Calculated properties

Within DFT (r2SCAN), TiMo3 (P2/m) (remark: without LO-TO splitting) is found to have a top optical phonon of 276 cm-1. Within DFT (r2SCAN), tetragonal ZrAl3 is found to have an energy of formation of -0.53 eV/atom. In experiments on ZrAl3 (I4/mmm), the formation enthalpy is -196 kJ/mol, or -0.5079 eV/atom (Knudsen effusion). TaWTi2 (F-43m) was studied in DFT (PBEsol), where its density equals 11.69 g/cm³, its mean distance to the nearest neighbour equals 2.769 Å, its lattice constant a equals 6.396 Å and its mean distance from the Ti site to its 8 nearest neighbours equals 2.769 Å. Si2O(SO4)3 (P6322) was studied in DFT (r2SCAN), where its net moment equals 0.00 μB/atom. Within PBE0@PBE, Pb2ZrSnO6 (Amm2) (-1% (100) biaxial strain) is found to have a calculated band gap of 4.47 eV. NiGa (R-3m) was studied in PET-OMAD-S (machine-learned potential), where its shear modulus (Hill average) equals 28.45 GPa, its Young's modulus (Hill average) equals 80.35 GPa, its elastic constant C11 equals 155.9 GPa, its elastic constant C12 equals 151.1 GPa, its elastic constant C44 equals 83.49 GPa and its highest zone-centre vibration of the computed cell equals 217.6 cm⁻¹. AlB2P3O12 (P1) was studied in DFT (r2SCAN), where its volume equals 13.7 Å³/atom. Mo3Al (Immm) was studied in PET-OMat-S (machine-learned potential), where its shear modulus (Hill average) equals 86.72 GPa, its Young's modulus (Hill average) equals 227.8 GPa, its Poisson's ratio (Hill average) equals 0.314, its longitudinal speed of sound in a polycrystal equals 6.162 km/s, its transverse speed of sound in a polycrystal equals 3.211 km/s and its elastic Debye temperature equals 428.7 K.